Computed values

hexagonal Ba$_3$FeIr$_2$O$_9$ (P6$_3$/mmc) / r2SCAN+U / shortest Ir–O bond length: 1.97 Å / shortest Fe–O bond length: 2.02 Å / shortest Ba–O bond length: 2.87 Å
triclinic C$_9$H$_8$MnO$_8$ (P$\bar{1}$) / r2SCAN+rVV10 / volume: 9 Å³/atom
triclinic C$_2$Cl$_6$S$_7$ (P$\bar{1}$) / r2SCAN+rVV10 / volume: 25 Å³/atom [measured: volume = 25.15 Å³/atom (diffraction)]
orthorhombic HInO$_2$ (Pnnm) / r²SCAN / effective mass of holes in the a direction: 1.8 m_0 / hole effective mass along the c axis: 3.0 m_0 / m$_h$* (∥ b): 5.9 m_0
tetragonal Ga$_2$Se$_4$Te (I4/m), N at the Se position (NSe), defect formation energy minimized over growth conditions / r2SCAN+rVV10 with HSE06 band edges (remark: further charges may be stable) / formation energy ΔE$_f$ with the Fermi level at the center of the bandgap: 2.57 eV
monoclinic C10H10LiNO3 (C2) / r2SCAN+rVV10 / in-plane electron mass: 2.8 m_0 / conduction-band density-of-states effective mass: 9.1 m_0 / conduction-band effective DOS at 300 K: 6.9e+20 per cm³ / energy of the next conduction band above the lowest one: 0.00 eV / m$_h$*: 8.6 m_0 / in-plane hole mass: 7.6 m_0
Ta3CN (R3m) / PBEsol / volume: 12 Å³/atom
C24H42As2Br2Pd (P-1) / r2SCAN+rVV10 / formation energy from the elements: -0.1 eV atom⁻¹
monoclinic Hg$_2$Sn$_2$Sr (C2/m), conduction-band electrons / r2SCAN + SOC (remark: The undoped crystal's own electrons and holes change the coefficient by 10 μV/K or more up to 10²¹ per cm³ at 300 K, up to 10²¹ at 600 K and up to 10²¹ at 900 K, and the second set's often at heavier doping and lower temperature too. Those values hang on the overlap, and on giving electrons and holes the same relaxation time. r2SCAN can close a real gap) / thermopower at 300 K for a doping level of 1e+18 cm⁻³: -3 μV/K / thermopower at 300 K for a doping level of 1e+19 cm⁻³: -3 μV/K / thermopower at 300 K for a doping level of 1e+20 cm⁻³: -3 μV/K / thermopower at 300 K for a doping level of 1e+21 cm⁻³: -3 μV/K
monoclinic C$_8$H$_{18}$N$_4$O$_6$ (P2$_1$/c), external pressure of 0.5 GPa / r2SCAN+D3(BJ) / cell parameter a: 7.635 Å / lattice constant b: 6.319 Å / c: 12.69 Å / calculated density: 1.570 g/cc / nearest-neighbor distance averaged over all atoms: 1.126 Å / shortest H–neighbor distance in the first coordination shell: 1.017 Å [measured: C8H18N4O6 (P21/c): a = 7.794, b = 6.448, c = 13.655 Å (200 K, X-ray diffraction, on the paper's own axes)]
orthorhombic Ca$_8$In$_2$N$_4$Si (Ibam) / r²SCAN / B$_0$: 47 GPa
orthorhombic HfPdSi$_2$ (Pmc2$_1$), (010) facet, film 20.9 angstroms in thickness / EV93 / density of states N(E) averaged over approximately E$_F$ ± 0.2 eV: 0.562 states/eV per atom
SrAlSi (I41md) / r²SCAN / Sr 4d partial density of states at the Fermi level per eV per Sr atom: 0.53 / Al 3p partial density of states at the Fermi level per eV per Al atom: 0.33 / Si 3p partial density of states at the Fermi level per eV per Si atom: 0.23
triclinic C$_{17}$H$_{16}$O$_5$ (P$\bar{1}$) / r2SCAN+rVV10 / effective hole mass 8° away from the [110] direction: 15 m_0 / m$_h$ at 19° to the (001) plane normal: 22 m_0 / effective hole mass 18° away from the [1$\bar{1}$0] direction: 48 m_0
orthorhombic Ag$_2$BaGeSe$_4$ (I222) / HSE06 + SOC / intrinsic σ/τ at 600 K: 0.00033 ×10¹⁸ per Ω m s / intrinsic σ/τ at 900 K: 0.013 ×10¹⁸ per Ω m s
orthorhombic AuGdSrTe$_3$ (Cmcm) / r2SCAN+rVV10 / formation energy from the elements: -1.4 eV atom⁻¹
Sr2NiGa3 (Pmm2) / r²SCAN / Im ε$_{inter}$ at ħω = 3 eV: 6.9 / Im ε$_{inter}$ at ħω = 5 eV: 5.3
rhombohedral C$_6$K$_3$N$_{12}$PbTi$_2$ (R3) / r²SCAN (remark: with spin-orbit coupling) / energy relative to the most stable decomposition products: 42 meV/atom
orthorhombic silicon disulfide (SiS$_2$) (Ibam), external pressure of 6 GPa / rVV10 / volume: 20 Å³/atom [measured: SiS2 (I-42d) at ambient pressure: volume = 21.34 Å³/atom (diffraction)]
monoclinic NaO$_3$RbTi (C2/c) / HSE06 / calculated minimum direct band gap: 5.44 eV / calculated fundamental gap including spin–orbit effects: 5.38 eV / calculated density: 3.77 g/cc / energy relative to the most stable decomposition products: -12 meV/atom
tetragonal lanthanum oxyfluoride (P4/nmm), Mg at the La position (MgLa) / HSE06 (remark: further charges may be stable) / (0/−) thermodynamic transition level above the valence band edge: 0.79 eV / (0/−) thermodynamic transition level below the conduction band edge: 5.58 eV
cubic Al$_4$Co$_4$La$_3$ (I$\bar{4}$3m) / r²SCAN / La 5d partial density of states at the Fermi level per eV per La atom: 0.63 / La 4f partial density of states at the Fermi level per eV per La atom: 0.094 / Co 3d partial density of states at the Fermi level per eV per Co atom: 0.79 / Al 3p partial density of states at the Fermi level per eV per Al atom: 0.43
rhombohedral ordered ZnSe$_{0.8}$S$_{0.2}$ (R3m) / r²SCAN / electron band mass: 0.15 m_0
orthorhombic Mg$_2$MnN$_3$ (Cmc2$_1$) / r²SCAN / K/G: 2.72 / longitudinal sound velocity v$_L$: 6.99 km s⁻¹ / shear sound velocity: 3.47 km s⁻¹ / average elastic wave velocity v$_m$: 3.90 km s⁻¹ / θ$_D$: 511 K / lower limit of lattice thermal conductivity: 1.5 W/mK
monoclinic Lu$_2$S$_5$Zr (C2/c) / r2SCAN+rVV10 / total magnetic moment per atom: 0.0 μB per atom
TmCoSn (Pnma) / r²SCAN (remark: metallic, and in good metals electrons carry most of the heat) / K/G: 1.55 / longitudinal sound velocity v$_L$: 3.97 km s⁻¹ / shear sound velocity: 2.33 km s⁻¹ / average elastic wave velocity v$_m$: 2.59 km s⁻¹ / θ$_D$: 283 K / lower limit of lattice thermal conductivity: 0.65 W/mK
rhombohedral B$_3$V (R$\bar{3}$m), under uniaxial strain of -0.8% in the [1$\bar{1}$00] direction / PBEsol / density of states N(E) averaged over approximately E$_F$ ± 0.2 eV: 0.162 states/eV per atom / strain-induced change in total energy: 0.858 meV/atom / uniaxial tensile stress (negative in compression): -4.451 GPa
rhombohedral F$_6$KRe (R$\bar{3}$m) / PBEsol / density of states N(E) averaged over approximately E$_F$ ± 0.4 eV: 0.516 states/eV per atom / spin polarization ratio near the Fermi energy: 99.87 % / highest spin moment of any atom: 1.595 Bohr magnetons
hexagonal Sb$_2$Sc$_6$W (P$\bar{6}$2m) / r²SCAN / volume: 23 Å³/atom
rhombohedral Cs$_4$F$_6$Sr (R$\bar{3}$c) / r²SCAN / r²SCAN energy gap without spin-orbit interaction: 6.42 eV
orthorhombic As$_2$O$_6$S (P2$_1$2$_1$2), Cl at the O position (ClO), 4c site (0.12, 0.09, 0.37) / r2SCAN+rVV10 with HSE06 band edges / (+/−) thermodynamic transition level above the valence band edge: 2.38 eV / (+/−) thermodynamic transition level below the conduction band edge: 3.41 eV
rhombohedral CdLa$_2$NiO$_6$ (R3), R3 chemical order, 43% hetero-pairs / PET-MAD-S 1.6+D3(BJ) (machine-learned potential) / S-wave velocity of the polycrystalline material: 2.393 km s⁻¹ / Debye temperature Θ$_D$ from the average sound velocity: 343.5 K